Simulation summary

r²SCAN0 predicts that tellurantimony (Sb2Te3) has a length of lattice vector a of 4.263 Å and a unit-cell parameter c of 32.312 Å. When it is measured, a = 4.25, c = 30.48 Å (hexagonal).

r2SCAN predicts that AlLa2O6Y in #148 has a length of lattice vector a of 5.757 Å, a unit-cell parameter c of 13.65 Å, a density of 6.226 g/cc and an average nearest-neighbour interatomic distance of 2.052 Å.

r2SCAN gives Au incorporated on the Ag sublattice in AgCa4Mg in #123 (on 1 of 4 sublattice sites) a length of lattice vector a of 3.774 Å, a unit-cell parameter c of 13.79 Å, an average distance from the dopant site to its 8 nearest neighbors of 3.162 Å and a relative change in volume per atom of -0.726 %.

r2SCAN gives CrTa4W in #123 a length of lattice vector a of 3.190 Å, a unit-cell parameter c of 9.763 Å, a density of 16.04 g/cc, an average nearest-neighbour interatomic distance of 2.733 Å and a shortest interatomic distance d_min of 2.701 Å.

r2SCAN gives GaI4In2Na in #10 (-1.5% uniaxial deformation along [001]) a length of lattice vector a of 8.292 Å, a unit cell dimension b of 4.754 Å, a unit-cell parameter c of 8.268 Å, a density of 4.473 g/cc, an average nearest-neighbour interatomic distance of 3.319 Å and a min. In–1NN distance of 3.447 Å.

r2SCAN predicts that Mg3SSe2 in #71 has a length of lattice vector a of 3.797 Å, a unit cell dimension b of 5.380 Å, a unit-cell parameter c of 11.41 Å, a density of 3.747 g/cc, an average nearest-neighbour interatomic distance of 2.655 Å and a min. S–1NN distance of 2.619 Å.

vdW-DF3-opt2 predicts that ErO4P in #141 has a length of lattice vector a of 6.840 Å and a unit-cell parameter c of 5.998 Å. In experiments on it, a = 6.851, c = 5.997 Å (diffraction).

r2SCAN predicts that CdHg3Te4 in #115 has a length of lattice vector a of 4.651 Å and a unit-cell parameter c of 13.11 Å.

r2SCAN predicts that AuBaIn2Si in #107 has a length of lattice vector a of 4.661 Å, a unit-cell parameter c of 11.62 Å, a density of 7.789 g/cc, an average nearest-neighbour interatomic distance of 2.818 Å and a shortest interatomic distance d_min of 2.467 Å.

r2SCAN predicts that Al4CoRu2 in #166 has a length of lattice vector a of 4.144 Å, a unit-cell parameter c of 19.93 Å, a density of 6.201 g/cc, an average nearest-neighbour interatomic distance of 2.503 Å, a min. Co–1NN distance of 2.511 Å and a longest Co bond length in the first coordination shell of 2.547 Å.

r2SCAN gives Pd4Se in P-421c a length of lattice vector a of 5.272 Å, a unit-cell parameter c of 5.690 Å, a density of 10.60 g/cc, an average nearest-neighbour interatomic distance of 2.470 Å, a min. Se–1NN distance of 2.470 Å and a longest Se bond length in the first coordination shell of 2.511 Å. Measurements on it find a = 5.234, c = 5.647 Å (tetragonal) and a density of 10.74 g/cm³ (pycnometry).

r2SCAN gives CaCdCu4O6 in Pmm2 (-3% biaxial strain in the (100) plane) a length of lattice vector a of 4.111 Å, a unit cell dimension b of 9.714 Å, a unit-cell parameter c of 3.447 Å, a density of 6.063 g/cc, a longest Cu bond length in the first coordination shell of 2.057 Å and a strain along the (100) plane normal of 1.782 %.

r²SCAN+D3(BJ) gives HfSnTaTe6 in #156 a length of lattice vector a of 3.931 Å, a unit-cell parameter c of 20.31 Å, a density of 7.598 g/cc, an average nearest-neighbour interatomic distance of 2.870 Å, a min. Te–1NN distance of 2.834 Å and a longest Te bond length in the first coordination shell of 2.907 Å.

HSE06 gives BiBr6Fr in #148 a length of lattice vector a of 10.84 Å, a unit-cell parameter c of 9.593 Å, a density of 4.651 g/cc, an average nearest-neighbour interatomic distance of 2.818 Å, a min. Bi–1NN distance of 2.665 Å and a longest Bi bond length in the first coordination shell of 2.665 Å.

r2SCAN predicts that MgZnSe2 in R3m (-3% biaxial strain in the (0001) plane) has a length of lattice vector a of 3.976 Å, a unit-cell parameter c of 20.58 Å, a density of 4.377 g/cc, an average nearest-neighbour interatomic distance of 2.458 Å, a min. Mg–1NN distance of 2.500 Å and a longest Mg bond length in the first coordination shell of 2.569 Å.

r2SCAN predicts that MnNb4 in #87 (+3% biaxial strain parallel to (001)) has a length of lattice vector a of 7.433 Å, a unit-cell parameter c of 3.086 Å, a density of 8.310 g/cc, an average nearest-neighbour interatomic distance of 2.720 Å, a min. Nb–1NN distance of 2.720 Å and a longest Nb bond length in the first coordination shell of 3.455 Å.

r2SCAN predicts that Hf substituting for Zr in Zr2V3Ru in P63/mmc (1 in 12) has a length of lattice vector a of 5.276 Å, a unit-cell parameter c of 8.185 Å, an average distance from the dopant site to its 16 nearest neighbors of 3.067 Å and a relative change in volume per atom of -0.179 %.

r2SCAN predicts that Cu3S2TaTe2 in #35 (-1.5% uniaxial deformation along [010]) has a length of lattice vector a of 7.999 Å, a unit cell dimension b of 8.174 Å, a unit-cell parameter c of 5.705 Å, a density of 6.152 g/cc, an average nearest-neighbour interatomic distance of 2.395 Å and a min. S–1NN distance of 2.305 Å.

r²SCAN+D3(BJ) predicts that a sheet of Ta2CSeTe has a length of lattice vector a of 3.368 Å, an average nearest-neighbour interatomic distance of 2.432 Å and a thickness t measured between outermost atomic centres of 6.040 Å.

r2SCAN predicts that AuNiSn in #189 has a length of lattice vector a of 7.395 Å, a unit-cell parameter c of 3.203 Å, a density of 12.30 g/cc, an average nearest-neighbour interatomic distance of 2.660 Å, a min. Sn–1NN distance of 2.604 Å and a longest Sn bond length in the first coordination shell of 3.203 Å.

r2SCAN gives GaIn2Zr in #139 (P = 1.5 GPa) a length of lattice vector a of 4.087 Å, a unit-cell parameter c of 9.727 Å, a density of 7.985 g/cc, an average nearest-neighbour interatomic distance of 2.890 Å, a min. Ga–1NN distance of 2.890 Å and a longest Ga bond length in the first coordination shell of 3.176 Å.

r2SCAN gives wurtzite-stannite Cu2HgGeS4 in Pmn21 a length of lattice vector a of 7.710 Å, a unit cell dimension b of 6.542 Å, a unit-cell parameter c of 6.316 Å, a density of 5.510 g/cc, an average nearest-neighbour interatomic distance of 2.297 Å and an average distance d_avg from S to the 4 nearest atoms of 2.356 Å. Experiment gives it a = 7.688, b = 6.556, c = 6.314 Å (X-ray powder diffraction, on the paper's own axes) and a density of 5.5185 g/cm³ (high-temperature orthorhombic, calculated from X-ray cell).

r2SCAN predicts that Ba incorporated on the Rb sublattice in Au3Bi2Na2Rb in #166 (on 1 of 4 sublattice sites) (remark: doubtful: two programs disagree under PBEsol) has a length of lattice vector a of 5.875 Å and a unit-cell parameter c of 22.65 Å.

HSE06 predicts that GeO8Zr3 in #121 has a length of lattice vector a of 5.003 Å, a unit-cell parameter c of 10.46 Å, a density of 6.019 g/cc, an average nearest-neighbour interatomic distance of 1.940 Å, a min. Ge–1NN distance of 1.772 Å and a longest Ge bond length in the first coordination shell of 1.772 Å. When GeO8Zr3 (I-42m) is measured, a = 5.005, c = 10.452 Å (diffraction).